HSE06 hybrid DFT predicts that Mn₄La₃CaO₁₀ (Pc) has a max. abs. magnetic moment per Mn atom (within atomic spheres) of 4.06 μB.

r2SCAN+rVV10 gives AgMg2GaTe4 (I-42m) a splitting between the lowest and next conduction bands at the conduction band minimum of 0.87 eV, a smallest separation ΔE_min to the next band for near-edge hole states of 0.03 eV, a smallest principal effective mass of holes of 0.73 mₑ, a largest principal effective mass of holes of 0.83 mₑ, an absolute VBM offset between spin channels of 0.00 eV and a splitting between the top two valence bands at the VBM of 0.10 eV.

r2SCAN with HSE06 band edges gives a native Zn interstitial (Znᵢ) in zinc diselenite (Pbcn) (remark: further charges may be stable) a trap level Et − Ev (+2/0) of 2.13 eV and a trap depth Ec − Et (+2/0) of 2.28 eV.

HSE06 hybrid DFT predicts that a native O interstitial (Oᵢ) in potassium triniobate (Cmcm) has a trap level Et − Ev (+1/0) of 1.64 eV, a trap depth Ec − Et (+1/0) of 2.48 eV, a trap level Et − Ev (0/-2) of 2.91 eV and a trap depth Ec − Et (0/-2) of 1.21 eV.

r2SCAN meta-GGA predicts that Cu₉Mn₃La₂P₇ (P-6) has an absorption cross section per unit volume of a small sphere in water from 400 to 700 nm of 11 μm²/μm³ and an absorption cross section per unit volume of a small sphere in water from 700 to 1350 nm of 2.9 μm²/μm³.

r2SCAN meta-GGA gives NaInSi2O6 (C2/c) (at 600 K) a median group velocity vg of the heat carriers in the most thermally resistive direction of 2.8 km s⁻¹ and a median phonon scattering time for heat-carrying modes in the direction of poorest heat conduction of 3.4 ps.

As measured, As2Te3 (C2/m) has a volume of 28.45 Å³/atom (diffraction). optB86b-vdW predicts that alpha-arsenic telluride has a cell volume per atom of 28.6 Å3/atom.

r2SCAN + SOC predicts that Al₂PtRhCo₂Mn₂ (P-4m2) has a m_orb(Rh) for M ∥ c of -0.009 μB, a m_orb(Pt) for M ∥ c of 0.023 μB, a mL(Rh) with spins along the a direction of -0.009 μB and a mL(Pt) with spins along the a direction of 0.024 μB.

RPA, on RPBE's structures predicts that Sn₂Pd(100) surface (Cmce) (sites: 1) has a RPA adsorption energy of H of 0.32 eV, an adsorption energy of CO in the random phase approximation of -0.63 eV and a RPA relative adsorption energy Ead(H) − Ead(CO) of 0.95 eV.

r2SCAN meta-GGA predicts that SnV₄C₂As (P-6m2) (remark: metallic, and in good metals electrons carry most of the heat) has a Pugh ratio (K/G) of 1.78, a longitudinal wave velocity of 6.54 km s⁻¹, a transverse elastic wave velocity vt of 3.70 km s⁻¹, a mean sound velocity vm of 4.12 km s⁻¹, a TD of 526 K and a minimum phonon thermal conductivity of 1.4 W m⁻¹ K⁻¹.

r2SCAN meta-GGA gives FeTi (Pm-3m) a Tc (μ* = 0.10) of 0.00 K and a Tc (μ* = 0.16) of 0.00 K.

HSE06 hybrid DFT gives Ta3O6N (Cm) a calculated band gap of 2.74 eV.